Formula & Symmetry & Theory & Estimated Ce³⁺ 5d–4f photoluminescence (PL) energy [eV] \\
\hline
Mg2Gd2CaSi3O12 & #142 & an estimate of Ce³⁺'s light (PBEsol ΔSCF and a learned potential's force constants, scaled to measurement) & 2.15 \\
BaSiN2 & Cmce & an estimate of Ce³⁺'s light (r2SCAN+U ΔSCF and a learned potential's force constants, scaled to measurement) & 2.84 \\
AlLaLi2O4 & #121 & an estimate of Ce³⁺'s light (PBEsol ΔSCF and a learned potential's force constants, scaled to measurement) & 3.14 \\